## antifluorite sodium selenide (#225)
GGA-PBEsol results
volume: 26 Å³ per atom
experiment: volume = 26.31 Å³/atom (diffraction)

## Ti2CN (P4/mmm), 1 + 1 superlattice
r²SCAN results
volume: 10 Å³ per atom

## TiSb2O6 (P3)
r²SCAN+rVV10 results
volume: 13 Å³ per atom

## boron oxide (B2O3) (#122)
HSE results
volume: 21 Å³ per atom
experiment: B2O3 (P3121): volume = 9.05 Å³/atom (diffraction)

## ThBN (Cmcm)
r²SCAN results
volume: 13 Å³ per atom

## BrClFr6Te2 (#99)
r²SCAN+rVV10 results
volume: 52 Å³ per atom

## rock-salt ZrN (Fm-3m), -2.25% biaxial strain in the (001) plane
GGA-PBEsol results
volume: 11 Å³ per atom
experiment: unstrained ZrN (Fm-3m): volume = 11.99 Å³/atom (diffraction)

## As3Mo6Rb5S3 (#187), NM calculation
r²SCAN+rVV10 results
volume: 25 Å³ per atom